## Th4B2C4O (space group C2/m)
DFT (r2SCAN) results
magnetic moment: 0.00 μB/atom

## LiPr2AgO2Se2 (space group P-4m2)
DFT (r2SCAN) results
remark: 4f levels left out
theoretical band gap: 2.41 eV

## Ti2AsN (space group R3m)
DFT (r2SCAN) results
bulk modulus: 191 GPa

## Ni5Pt4Ir (101) (space group P4/mmm), film thickness 10.6 Å
DFT (r2SCAN) results
surface energy: 2.19 J/m2

## Au4ScCa (space group P4/mmm)
DFT (r2SCAN) results
absorption of a small sphere in water (400 to 700 nm): 20 μm²/μm³
absorption of a small sphere in water (700 to 1350 nm): 6.9 μm²/μm³

## Sn2Pt9V (space group P4/mmm)
DFT (r2SCAN) results
electrons per atom (filled shells, Sn 5p): 2.5
band centre from the Fermi level (filled shells, Sn 5p): -5.51 eV

## GeS2O8 (space group R3)
DFT (r2SCAN) results
formation energy: -1.36 eV/atom

## RuTiSr3O7 (space group I4mm)
DFT (r2SCAN) results
elastic constant (C11): 319 GPa
elastic constant (C12): 77.0 GPa
elastic constant (C13): 88.5 GPa
elastic constant (C33): 276 GPa
elastic constant (C44): 74.8 GPa
elastic constant (C66): 83.1 GPa

## CaHgSe2 (space group Pmn21)
r2SCAN+rVV10 results
formation energy: -1.08 eV/atom

## h-BN (space group P63/mmc), boron-on-nitrogen antisite defect next to a nitrogen vacancy defect
hybrid DFT (HSE06) results
remark: B_N–v_N(-2) has rearranged away from the named sites; B_N–v_N(-3) has rearranged away from the named sites; B_N–v_N(-3) may not be converged; at or just beyond a band edge in HSE06
transition level above valence band (-2/-3): 5.65 eV
transition level below conduction band (-2/-3): -0.09 eV

## Sc6Zn2Ga (space group Immm)
DFT (r2SCAN) results
unscreened plasma energy of free electrons: 1.57 eV
least unscreened plasma energy over polarisations: 1.34 eV
lowest plasmon: 13.37 eV
plasmonic quality −ε1/ε2 at 633 nm: 0.32
sunlight absorbed by an opaque piece: 42 %
daylight through a 10 nm film: 31 %

## Sn4Cu3O12 (space group Im-3)
DFT (r2SCAN) results
remark: has imaginary modes; without LO-TO splitting
highest zone-center phonon: 669 cm-1

## Pt2ScLaSi2 (space group P-3m1)
DFT (r2SCAN) results
permittivity at 633 nm (ε1): 3.1
permittivity at 633 nm (ε2): 13

## amorphous Si25.9Ca6.4Mg5.5B4.7O31.7N25.9
r2SCAN+rVV10 results
remark: a learned potential made the glass
electronic dielectric constant: 3.10
static dielectric constant: 7.89

## ZnSnSSe (space group P3m1)
evGW0@r2SCAN results
theoretical smallest direct gap: 1.965 eV

## Bi2Sb2S3 (space group R-3m)
r2SCAN+rVV10 results
rms displacement along one axis at 298 K (Bi): 0.112 Å
rms displacement along one axis at 298 K (Sb): 0.124 Å
rms displacement along one axis at 298 K (S): 0.115 Å

## Al2Ti3O (space group P4132)
DFT (r2SCAN) results
resistivity at 300 K: 110.0 μΩ cm

## BaCa(CO3)2 (space group P321)
DFT (r2SCAN) results
electron effective mass: 1.10 m_e

## PdLa2P2 (space group P63/mmc)
DFT (r2SCAN) results
permittivity at 633 nm (ε1): 6.5
permittivity at 633 nm (ε2): 13

## LiCu2Se2 (space group P-4m2)
phonons alone in r2SCAN, at 300 K results
mean free path of electrons at 300 K in r2SCAN: 7.1 nm

## Zr3Pt3Zn2Al (space group Amm2)
DFT (r2SCAN) results
bulk modulus: 162 GPa

## Ni5As4 (space group C2/m)
DFT (r2SCAN) results
interband ε2 (3 eV): 12
interband ε2 (5 eV): 7.8

## Ca2Ni6P5 (space group I4/mmm)
DFT (r2SCAN) results
plasma frequency: 4.10 eV
rms Fermi velocity: 4.04 ×10⁵ m/s
resistivity times mean free path: 12.3 ×10⁻¹⁶ Ω m²
lowest plasma frequency: 3.20 eV
highest plasma frequency: 4.48 eV
resistivity times mean free path along best axis: 10.5 ×10⁻¹⁶ Ω m²

## CsAuPuS3 (space group Cmcm)
r2SCAN+rVV10 results
formation energy: -1.40 eV/atom

## ZnCuPtBa (space group R3m)
SevenNet-l3i5 (machine-learned potential) results
lowest optical phonon at the zone centre (negative if imaginary): 42.50 cm⁻¹

## Na5US5 (space group C2/m)
DFT (r2SCAN) results
mean Bader charge (Na): 0.86 e
mean Bader charge (U): 2.21 e
mean Bader charge (S): -1.30 e

## NbAlBa2O6 (space group Fm-3m), hydrogen at an interstitial site, defect formation energy minimized over growth conditions
r2SCAN with HSE06 band edges results
remark: further charges may be stable
formation energy with Fermi level at valence band top (charge +1): -1.23 eV
formation energy with Fermi level at valence band top (charge 0): 2.44 eV
formation energy with Fermi level at valence band top (charge -1): 7.40 eV

## V6IrAs (space group Pm-3)
DFT (r2SCAN) results
permittivity at 633 nm (ε1): -8.7
permittivity at 633 nm (ε2): 37

## AlAu2Pd2 (space group I4/mmm)
DFT-PBEsol results
formation energy: -0.50 eV/atom

## Ni2Ti4As3 (space group Amm2)
DFT (r2SCAN) results
colour CIELAB (L*): 75
colour CIELAB (a*): 1
colour CIELAB (b*): 1
colour CIELAB (C*): 2

## Na2Rh2SnO6 (space group C2/m)
DFT (r2SCAN) results
field gradient Vzz (Na): 0.79 ×10²¹ V/m²
field gradient's asymmetry (Na): 0.83
quadrupole coupling size (Na): 1.99 MHz
highest NQR line (Na): 1.10 MHz
field gradient Vzz (Rh): -2.20 ×10²¹ V/m²
field gradient's asymmetry (Rh): 0.68

## WSe2 (space group P-6m2), +1.8% shear, axes [11-20] and [1-100]
GFN1-xTB (tight binding) results
theoretical band gap: 1.43 eV
experiment: unstrained WSe2 (2H, P63/mmc): band gap 1.2 eV